r2SCAN predicts that monoclinic Ba$_{3}$Mg$_{2}$O$_{14}$Si$_{4}$Sr (Cm, #8) has a heat capacity C$_{v}$ at 50 K of 82 J/(mol K), a heat capacity C$_{v}$ at 100 K of 192 J/(mol K), a heat capacity C$_{v}$ at 200 K of 336 J/(mol K), a heat capacity C$_{v}$ at 298 K of 422 J/(mol K), a heat capacity C$_{v}$ at 600 K of 535 J/(mol K) and a heat capacity C$_{v}$ at 1000 K of 574 J/(mol K).

r2SCAN predicts that monoclinic Ag$_{3}$P$_{11}$ (Cm, #8) has a heat capacity C$_{v}$ at 50 K of 78 J/(mol K), a heat capacity C$_{v}$ at 100 K of 155 J/(mol K), a heat capacity C$_{v}$ at 200 K of 256 J/(mol K), a heat capacity C$_{v}$ at 298 K of 300 J/(mol K), a heat capacity C$_{v}$ at 600 K of 335 J/(mol K) and a heat capacity C$_{v}$ at 1000 K of 344 J/(mol K).

r2SCAN predicts that CCaO$_{3}$-IIIb has a heat capacity C$_{v}$ at 50 K of 13.5 J/(mol K), a heat capacity C$_{v}$ at 100 K of 39.0 J/(mol K), a heat capacity C$_{v}$ at 200 K of 65.5 J/(mol K), a heat capacity C$_{v}$ at 298 K of 79.5 J/(mol K), a heat capacity C$_{v}$ at 600 K of 103.5 J/(mol K) and a heat capacity C$_{v}$ at 1000 K of 115.0 J/(mol K). Experiment gives CCaO3 (R-3c) a heat capacity of 81.88 J/(mol K) (298 K).

r²SCAN+rVV10 predicts that orthorhombic BaSe$_{4}$Y$_{2}$ (Pnma, #62) has a heat capacity C$_{v}$ at 50 K of 69.3 J/(mol K), a heat capacity C$_{v}$ at 100 K of 130.2 J/(mol K), a heat capacity C$_{v}$ at 200 K of 161.0 J/(mol K), a heat capacity C$_{v}$ at 298 K of 168.7 J/(mol K), a heat capacity C$_{v}$ at 600 K of 172.9 J/(mol K) and a heat capacity C$_{v}$ at 1000 K of 174.3 J/(mol K).

r2SCAN gives Sr2ZnScO5 (Cmc21) a heat capacity C$_{v}$ at 50 K of 33.3 J/(mol K), a heat capacity C$_{v}$ at 100 K of 90.9 J/(mol K), a heat capacity C$_{v}$ at 200 K of 162.9 J/(mol K), a heat capacity C$_{v}$ at 298 K of 191.7 J/(mol K), a heat capacity C$_{v}$ at 600 K of 215.1 J/(mol K) and a heat capacity C$_{v}$ at 1000 K of 221.4 J/(mol K).

r2SCAN predicts that tetragonal AsO$_{4}$Ru (I4$_{1}$md, #109) has a heat capacity C$_{v}$ at 50 K of 7.8 J/(mol K), a heat capacity C$_{v}$ at 100 K of 33.6 J/(mol K), a heat capacity C$_{v}$ at 200 K of 81.0 J/(mol K), a heat capacity C$_{v}$ at 298 K of 108.0 J/(mol K), a heat capacity C$_{v}$ at 600 K of 136.8 J/(mol K) and a heat capacity C$_{v}$ at 1000 K of 144.6 J/(mol K).

r²SCAN+rVV10 gives monoclinic BaMnSe$_{2}$ (P2$_{1}$/c, #14) a heat capacity C$_{v}$ at 50 K of 45.2 J/(mol K), a heat capacity C$_{v}$ at 100 K of 75.6 J/(mol K), a heat capacity C$_{v}$ at 200 K of 92.4 J/(mol K), a heat capacity C$_{v}$ at 298 K of 96.4 J/(mol K), a heat capacity C$_{v}$ at 600 K of 98.8 J/(mol K) and a heat capacity C$_{v}$ at 1000 K of 99.6 J/(mol K).

r²SCAN+rVV10 gives Sr2ZnAs2 (Ibam) a heat capacity C$_{v}$ at 50 K of 50.5 J/(mol K), a heat capacity C$_{v}$ at 100 K of 94.0 J/(mol K), a heat capacity C$_{v}$ at 200 K of 115.5 J/(mol K), a heat capacity C$_{v}$ at 298 K of 120.5 J/(mol K), a heat capacity C$_{v}$ at 600 K of 123.5 J/(mol K) and a heat capacity C$_{v}$ at 1000 K of 124.5 J/(mol K).

r²SCAN+U+rVV10 predicts that orthorhombic BrOTi (Pmmn, #59) has a heat capacity C$_{v}$ at 50 K of 15.6 J/(mol K), a heat capacity C$_{v}$ at 100 K of 33.3 J/(mol K), a heat capacity C$_{v}$ at 200 K of 54.6 J/(mol K), a heat capacity C$_{v}$ at 298 K of 63.3 J/(mol K), a heat capacity C$_{v}$ at 600 K of 71.4 J/(mol K) and a heat capacity C$_{v}$ at 1000 K of 73.5 J/(mol K).

r²SCAN+U predicts that tetragonal GaMoO$_{6}$Zr (P4$_{2}$nm, #102) has a heat capacity C$_{v}$ at 50 K of 19.8 J/(mol K), a heat capacity C$_{v}$ at 100 K of 63.0 J/(mol K), a heat capacity C$_{v}$ at 200 K of 132.3 J/(mol K), a heat capacity C$_{v}$ at 298 K of 169.2 J/(mol K), a heat capacity C$_{v}$ at 600 K of 207.0 J/(mol K) and a heat capacity C$_{v}$ at 1000 K of 217.8 J/(mol K).

r2SCAN predicts that Mg2VN3 (Cmc21) has a heat capacity C$_{v}$ at 50 K of 7.8 J/(mol K), a heat capacity C$_{v}$ at 100 K of 31.2 J/(mol K), a heat capacity C$_{v}$ at 200 K of 76.2 J/(mol K), a heat capacity C$_{v}$ at 298 K of 103.8 J/(mol K), a heat capacity C$_{v}$ at 600 K of 134.4 J/(mol K) and a heat capacity C$_{v}$ at 1000 K of 144.0 J/(mol K).

r²SCAN+rVV10 predicts that orthorhombic CdHg$_{3}$Se$_{4}$ (Pmn2$_{1}$, #31) has a heat capacity C$_{v}$ at 50 K of 103.2 J/(mol K), a heat capacity C$_{v}$ at 100 K of 157.6 J/(mol K), a heat capacity C$_{v}$ at 200 K of 187.2 J/(mol K), a heat capacity C$_{v}$ at 298 K of 193.6 J/(mol K), a heat capacity C$_{v}$ at 600 K of 198.4 J/(mol K) and a heat capacity C$_{v}$ at 1000 K of 199.2 J/(mol K).

r²SCAN+rVV10 predicts that monoclinic C$_{4}$H$_{2}$N$_{3}$O$_{4}$Rb (P2$_{1}$/c, #14) has a heat capacity C$_{v}$ at 50 K of 49 J/(mol K), a heat capacity C$_{v}$ at 100 K of 88 J/(mol K), a heat capacity C$_{v}$ at 200 K of 133 J/(mol K), a heat capacity C$_{v}$ at 298 K of 168 J/(mol K), a heat capacity C$_{v}$ at 600 K of 249 J/(mol K) and a heat capacity C$_{v}$ at 1000 K of 300 J/(mol K).

r²SCAN+rVV10 predicts that trigonal BrH$_{2}$Y (P$\bar{3}$m1, #164) has a heat capacity C$_{v}$ at 50 K of 16.8 J/(mol K), a heat capacity C$_{v}$ at 100 K of 35.6 J/(mol K), a heat capacity C$_{v}$ at 200 K of 49.2 J/(mol K), a heat capacity C$_{v}$ at 298 K of 59.2 J/(mol K), a heat capacity C$_{v}$ at 600 K of 80.8 J/(mol K) and a heat capacity C$_{v}$ at 1000 K of 91.6 J/(mol K).

r2SCAN predicts that tetragonal ErRu₂Ge₂ (I4/mmm) has a heat capacity C$_{v}$ at 50 K of 38.0 J/(mol K), a heat capacity C$_{v}$ at 100 K of 76.5 J/(mol K), a heat capacity C$_{v}$ at 200 K of 107.5 J/(mol K), a heat capacity C$_{v}$ at 298 K of 116.5 J/(mol K), a heat capacity C$_{v}$ at 600 K of 122.5 J/(mol K) and a heat capacity C$_{v}$ at 1000 K of 124.0 J/(mol K).

r2SCAN gives AlNbO4 (Pbcn) a heat capacity C$_{v}$ at 50 K of 6.6 J/(mol K), a heat capacity C$_{v}$ at 100 K of 28.2 J/(mol K), a heat capacity C$_{v}$ at 200 K of 76.2 J/(mol K), a heat capacity C$_{v}$ at 298 K of 105.0 J/(mol K), a heat capacity C$_{v}$ at 600 K of 135.6 J/(mol K) and a heat capacity C$_{v}$ at 1000 K of 144.0 J/(mol K). Experiment gives AlNbO4 (C2/m) a heat capacity of 98.88 J/(mol K) (polycrystal, 273 K, DSC).